Computed values

r²SCAN with HSE06 band edges gives Li on Ca's site in SrCaSi (Pnma) a transition level above valence band (0/-1) of 0.01 eV and a transition level below conduction band (0/-1) of 0.84 eV.
r2SCAN gives Na3LiTeO5 (P-1) a theoretical least direct gap with spin-orbit coupling of 3.28 eV.
r2SCAN predicts that CoNi4Cu3 (P2/m) ((001) biaxial strain, ε = +1%) has a magnetic moment of 0.49 μB/atom.
r2SCAN gives Yb (P63/mmc) a permittivity at 633 nm (ε1) of -3.9 and a permittivity at 633 nm (ε2) of 18.
r²SCAN+rVV10 gives PdGa2I8 (C2/m) an elastic constant (C46) of 0.0 GPa.
As measured, unstrained VRh (P4/mmm) has a volume of 13.58 Å³/atom (diffraction). optB88-vdW gives VRh (P4/mmm) (+2% uniaxial strain along [100]) a volume of 13.8 Å³/atom.
HSE06 with spin–orbit coupling predicts that BiSb3Te6 (R-3m) has a undoped Seebeck coefficient (a, 300 K) of 5 μV/K, a undoped Seebeck coefficient (a, 600 K) of 16 μV/K, a undoped Seebeck coefficient (a, 900 K) of 9 μV/K, a undoped Seebeck coefficient (c, 300 K) of 343 μV/K, a undoped Seebeck coefficient (c, 600 K) of 310 μV/K and a undoped Seebeck coefficient (c, 900 K) of 252 μV/K.
r2SCAN predicts that monoclinic wolframite-type CuWO4 has an elastic constant (C46) of 15.3 GPa.
r²SCAN+rVV10 predicts that Cs2PbNb6Cl18 (R-3) has a bulk modulus of 27 GPa.
r²SCAN+U predicts that CrTa2O6 (P42/mnm) has a magnetic moment of 0.44 μB/atom.
PET-OMat-S (machine-learned potential) gives In3Ga2As2PSb2 (C2) a longitudinal speed of sound in a polycrystal of 3.991 km/s, a transverse speed of sound in a polycrystal of 2.257 km/s and an elastic Debye temperature of 242.9 K.
r2SCAN predicts that Mg4MnAu5 (P4/mmm) has a shear modulus of 35.0 GPa, a Young's modulus of 93.8 GPa, a Poisson ratio of 0.34, a density of 10.9 g/cm³, a hydrostatic bulk modulus of 97.2 GPa and a universal anisotropy index of 2.4.